We ran HSEsol on cubic SnPd2Y [Fm-3m] (at 5 GPa) (remark: without LO-TO splitting) and found that its top optical phonon is 190 cm⁻¹.
We ran GFN1-xTB (tight binding) on orthorhombic AlGa3SbAs3 [Amm2] (remark: without LO-TO splitting) and found that its top optical phonon is 292 cm⁻¹.
When monoclinic Ti2WTaC4 [C2/m] is calculated with PBEsol (remark: without LO-TO splitting), the top optical phonon is 718 cm⁻¹.
When orthorhombic Al3YCaO7 [Cmm2] is calculated with r2SCAN (remark: has imaginary modes; without LO-TO splitting), the top optical phonon is 942 cm⁻¹.
We ran HSE06 on orthorhombic W3Nb [Immm] (at 8 GPa) (remark: without LO-TO splitting) and found that its top optical phonon is 282 cm⁻¹.
When tetragonal PtSrGe3 [I4mm] is calculated with PBEsol (remark: without LO-TO splitting), the top optical phonon is 231 cm⁻¹.
We ran r2SCAN on monoclinic Sn2Mg2Se3Te [Cm] (remark: without LO-TO splitting) and found that its top optical phonon is 239 cm⁻¹.
When tetragonal BiMgSrH [P4/nmm] is calculated with LDA (remark: without LO-TO splitting), the top optical phonon is 806 cm⁻¹.
We ran r2SCAN on monoclinic AlGaCaSe2S2 [P21] (-1.6% isotropic strain within the (010) plane) (remark: without LO-TO splitting) and found that its top optical phonon is 451 cm⁻¹.
We ran r2SCAN on monoclinic PdK2F4 [C2/m] (remark: without LO-TO splitting) and found that its top optical phonon is 511 cm⁻¹.
We ran r²SCAN+rVV10 on kesterite SnZnAg2Te4 (remark: without LO-TO splitting) and found that its top optical phonon is 183 cm⁻¹.
When Ba2GeSe4 [Ama2] is calculated with r2SCAN (remark: without LO-TO splitting), the top optical phonon is 278 cm⁻¹.
When rhombohedral Zn4HgTe5 [R3m] is calculated with PBEsol (remark: without LO-TO splitting), the top optical phonon is 195 cm⁻¹.
Experiment gives Ge3N4 (Fd-3m) a highest zone-centre phonon of 856 cm⁻¹ (powder, Raman spectroscopy). When γ-Ge3N4 [Fd-3m] is calculated with r2SCAN (remark: without LO-TO splitting), the top optical phonon is 853 cm⁻¹.
Experimentally, TiMg2O4 (alloy, Fd-3m) has a highest zone-centre phonon of 728 cm⁻¹ (Raman spectroscopy). We ran HSE06 on orthorhombic TiMg2O4 [Imma] (remark: without LO-TO splitting) and found that its top optical phonon is 832 cm⁻¹.
When rhombohedral ScNa2O6Cl [R-3] is calculated with MACE-MPA-0 (machine-learned potential) (remark: without LO-TO splitting), the top optical phonon is 613 cm⁻¹.
When orthorhombic BiInCdMg [Pmmm] (uniaxial strain ε = -0.8% along [001]) is calculated with HSE06 (remark: without LO-TO splitting), the top optical phonon is 169 cm⁻¹.
When rhombohedral In4Se3S [R3m] is calculated with MACE-MPA-0+D3(BJ) (machine-learned potential) (remark: without LO-TO splitting), the top optical phonon is 266 cm⁻¹.
We ran MACE-MPA-0 (machine-learned potential) on PtMn3B2 [Fmm2] (remark: without LO-TO splitting) and found that its top optical phonon is 495 cm⁻¹.
When hexagonal ZnSnSeTe [P63mc] is calculated with r²SCAN+rVV10 (remark: without LO-TO splitting), the top optical phonon is 229 cm⁻¹.
We ran PBEsol on monoclinic GeSi7 [Cm] (keeping the SnSi7 lattice) (remark: without LO-TO splitting) and found that its top optical phonon is 471 cm⁻¹.
We ran r2SCAN on Zr2NiRuSb2 [I-42d] (remark: without LO-TO splitting) and found that its top optical phonon is 238 cm⁻¹.
We ran r2SCAN on orthorhombic Sn2BiYO7 [Imma] (remark: has imaginary modes; without LO-TO splitting) and found that its top optical phonon is 737 cm⁻¹.
We ran GFN1-xTB (tight binding) on InAlP2 [P3m1] (at 4 GPa) (remark: without LO-TO splitting) and found that its top optical phonon is 406 cm⁻¹.
We ran r²SCAN+U on orthorhombic VAlF5 [Immm] (remark: without LO-TO splitting) and found that its top optical phonon is 738 cm⁻¹.
When orthorhombic PtCoMnV [Pmmm] is calculated with r2SCAN (remark: doubtful; without LO-TO splitting), the top optical phonon is 269 cm⁻¹.
We ran r²SCAN+rVV10 on ZrSnTe4 [Cmc21] (remark: without LO-TO splitting) and found that its top optical phonon is 224 cm⁻¹.
We ran r2SCAN on MnNi5 [Cmmm] (remark: without LO-TO splitting) and found that its top optical phonon is 290 cm⁻¹.
We ran r²SCAN+rVV10 on Sr3TaAs3O [Pnma] (remark: without LO-TO splitting) and found that its top optical phonon is 676 cm⁻¹.
When orthorhombic TiAg2Li2Se4 [C222] is calculated with MACE-MPA-0 (machine-learned potential) (remark: without LO-TO splitting), the top optical phonon is 307 cm⁻¹.
We ran PET-OMAD-S (machine-learned potential) on orthorhombic Ir5Re [Cmmm] (-1.5% isotropic strain within the (001) plane) (remark: without LO-TO splitting) and found that its top optical phonon is 221 cm⁻¹.
When Sb2S2Te [R3m] is calculated with SevenNet-0+D3(BJ) (machine-learned potential) (remark: without LO-TO splitting), the top optical phonon is 247 cm⁻¹.